Task: estimate the r2SCAN meta-GGA result for BaPdCu5P2 (P4/mmm).
Answer: 5p-projected electron count per Ba site in the occupied bands 6.0, barium 5p band centre (filled states only, Fermi level at zero) -13.78 eV, 4d-projected electron count per Pd site in the occupied bands 9.6, palladium 4d band centre (filled states only, Fermi level at zero) -2.46 eV, 3d-projected electron count per Cu site in the occupied bands 9.8 and copper 3d band centre (filled states only, Fermi level at zero) -3.02 eV

Task: estimate the r2SCAN+rVV10 result for rhombohedral PtCoO2(01-12)/cubic TaRuSb(110) (remark: this method failed a lab check: work of separation).
Answer: work of interfacial separation 3.04 J/m2

Task: estimate the r2SCAN meta-GGA result for YNi5 (P6/mmm, No. 191).
Answer: hyperbolic bandwidth 0.00 eV and mean interband ε″ (800–2500 nm) 45

Q: What does r2SCAN+rVV10 shifted to the HSE06 gap give for PF5 (I4/m, No. 87)?
A: The n(E ⊥ c) at 589 nm is 1.40 and the refractive index n_c at 589 nm is 1.42.

Q: What does EAM (force field) give for Fe3Pd2Ni2 (P-1, No. 2)?
A: The cell volume per atom is 12.5 A^3/atom.

Q: What does r2SCAN+rVV10 give for the Ba2ZnSb2 (010) surface (Ibam, No. 72)?
A: The surface ionization potential (IP) is 2.98 eV.

Q: What does rMS-RPBEl give for a substitutional Sb impurity at the Si site in chalcopyrite MgSiAs2 (1 in 16)?
A: The calculated maximum bandgap in the neighbourhood of the Fermi energy is 1.229 eV and the calculated HOMO-LUMO gap is 0.000 eV.
Experimentally, undoped MgSiAs2 (I-42d) has an optical gap of 1.83 eV (at an unstated temperature).

Task: estimate the r2SCAN meta-GGA result for a substitutional Ge impurity at the Si site in TaMn2Si (Fm-3m, No. 225) (1 in 8).
Answer: near-Fermi-level density of states (DOS, window half-width ≈ 0.4 eV) 0.624 states/eV per atom, spin polarization P close to the Fermi level -88.71 %, net spin magnetisation per cell 7.999 μB and max. atomic spin moment m_s 0.700 μB

Q: What does r2SCAN+rVV10 give for cubic Cu2O(110)/orthorhombic SnS(100)?
A: The work of interfacial separation is 1.01 J/m2, the smallest cross-interface atomic separation is 2.14 Å and the interfacial dipole energy is 0.45 eV.

Q: What does r2SCAN meta-GGA give for CuMnS2 (P-4m2, No. 115)?
A: The ω_p is 3.54 eV, the Fermi-surface rms average of v_F is 4.65 ×10⁵ m/s, the interconnect figure of merit ρλ is 20.0 ×10⁻¹⁶ Ω m², the lowest plasma frequency ω_p is 3.12 eV, the largest intraband plasma frequency is 3.73 eV and the ρλ product along the best axis is 17.9 ×10⁻¹⁶ Ω m².

Task: estimate the r2SCAN meta-GGA result for Dy3PbC (Pm-3m).
Answer: G-modulus 64.4 GPa, elastic modulus 154 GPa, Poisson's ratio 0.20, D_calc 10 g/cm³, bulk modulus of elasticity 85.5 GPa and elastic anisotropy (universal index) 0.09

Task: estimate the r2SCAN meta-GGA result for Au2CoGeS4 (Pmn21, No. 31) (spins ferromagnetic).
Answer: cell volume per atom 21.2 A^3/atom

Q: What does PBE+D3 give for CsCl-type TiOs?
A: The cell volume per atom is 14.4 A^3/atom.
Experimentally, TiOs (Pm-3m) has a volume of 14.47 Å³/atom (diffraction).

Task: estimate the r2SCAN+rVV10 shifted to the HSE06 gap result for C21H16N2O (Cc, No. 9).
Answer: calculated offset of the absorption onset above the band gap 0.00 eV, absorption threshold for vertical transitions at α = 10 μm⁻¹ 2.27 eV, α_dir(589 nm) 0.00 per μm and η_max of an ideal 0.5 μm thick solar cell (direct transitions only) 16.7 %

Q: What does r2SCAN with HSE06's shift give for amorphous Hf94Y6 oxide (remark: a learned potential made the glass)?
A: The calculated Tauc bandgap E_g is 5.510 eV and the n at 633 nm is 2.078.

Task: estimate the r2SCAN meta-GGA result for MgCoRh2N (P4/mmm, No. 123).
Answer: density of states at the Fermi level 0.55 per eV per atom

Q: What does r2SCAN+rVV10 give for RbNaAg2Cl4 (I222, No. 23)?
A: The d_NN(Ag–Cl) is 2.43 Å, the d_NN(Na–Cl) is 2.66 Å and the d_NN(Rb–Cl) is 3.26 Å.

Q: What does r2SCAN meta-GGA give for Cu2MgSiSe2S2 (C2, No. 5) (remark: signs depend on the cell's orientation)?
A: The Pockels tensor component r63 is -0.75 pm/V, the Pockels tensor component r32 is -0.69 pm/V, the Pockels tensor component r52 is -0.66 pm/V, the Pockels tensor component r12 is 0.65 pm/V, the Pockels tensor component r43 is -0.60 pm/V and the Pockels tensor component r61 is 0.36 pm/V.

Task: estimate the r2SCAN meta-GGA result for Ca2Pt2GaSn3 (Cm, No. 8).
Answer: incompressibility 71 GPa

Task: estimate the r2SCAN meta-GGA result for the Cs2Hg3SiTe6 (100) surface (C2/c, No. 15) (remark: perhaps lowered by a distortion).
Answer: specific surface energy 0.20 J/m2

Task: estimate the Eliashberg theory (on r2SCAN's linear response, with PBEsol's spin-orbit correction) result for Hf2O (Pnnm, No. 58).
Answer: Sommerfeld coefficient γ (r2SCAN, SOC-corrected where applicable) 1.97 mJ/(mol K²), superconducting transition temperature from anisotropic Eliashberg theory in r2SCAN, including any correction for spin-orbit coupling 0.0 K, λ 0.22, superconducting T_c within the isotropic approximation to Eliashberg theory 0.0 K, λ × mean-squared phonon energy from r2SCAN (SOC correction included, if any) 163 meV² and ω_log (r2SCAN, with any SOC correction) 19.9 meV

Task: estimate the a search for surface states (r2SCAN+rVV10) result for Be2TeSe (I-42d, No. 122) (remark: may differ on a face or cut of like energy).
Answer: calculated portion of the bandgap spanned by surface states 0.26 eV, calculated in-gap extent of occupied surface states above the bulk VBM 0.00 eV and calculated intrusion of empty surface bands into the bulk gap 0.26 eV

Q: What does HSE06 + SOC give for AsSe2 (C2, No. 5)?
A: The n_i at 900 K is 4e+15 cm⁻³.

Q: What does r2SCAN+rVV10 and r2SCAN give for KLaTe2 (R-3m, No. 166)?
A: The frequency ω of the strongest infrared-active mode is 113 cm^-1, the integrated molar absorption coefficient of the strongest IR band is 496 km/mol, the total intensity of the IR-active modes is 697 km/mol and the frequency of the highest polar LO mode is 165 cm^-1.